DFT results

Task: estimate the r2SCAN with spin–orbit coupling result for holes in KBS2 (potassium metathioborate) (space group R-3c).
Answer: Seebeck coefficient at 900 K and a carrier concentration of 1e+18 cm⁻³ 691 μV/K, Seebeck coefficient at 900 K and a carrier concentration of 1e+19 cm⁻³ 493 μV/K, Seebeck coefficient at 900 K and a carrier concentration of 1e+20 cm⁻³ 297 μV/K and Seebeck coefficient at 900 K and a carrier concentration of 1e+21 cm⁻³ 113 μV/K

Q: What does r2SCAN+rVV10 with HSE06 band edges give for tetragonal HgCdTe2(001) [zincblende (100)] with a cubic BaZrO3(100) overlayer?
A: The valence band discontinuity ΔEv (positive if higher in the film) is -1.86 eV and the conduction band discontinuity ΔEc (positive if higher in the film) is 2.39 eV.

Q: What does DFT-r2SCAN give for Na2Cu2TeSe (space group P-6m2)?
A: The main component Vzz of the EFG tensor at Se is -14.2 ×10²¹ V/m² and the asymmetry parameter of the electric field gradient at Se is 0.00.

Task: estimate the DFT-r2SCAN result for V2RhIr3 (space group Cmmm).
Answer: ΔHf -0.52 eV per atom

Task: estimate the PET-OMat-S (machine-learned potential) result for Pb2Hg6Se4Te3S (space group Fmm2) (remark: without LO-TO splitting).
Answer: highest-frequency Γ mode without LO–TO splitting 210 1/cm

Q: What does r2SCAN+rVV10 give for SrCaAu2Bi2 (space group P-3m1)?
A: The ρ × λ (worst axis) is 577 ×10⁻¹⁶ Ω m².

Q: What does DFT-r2SCAN give for CoSn2 (cobalt distannide) (space group C2/m)?
A: The volume is 19.4 A^3/atom.
As measured, CoSn2 (I4/mcm) has a volume of 18.42 Å³/atom (diffraction).

Task: estimate the DFT (LDA) result for TiSn3C4 (space group P3m1).
Answer: ΔHf 0.60 eV per atom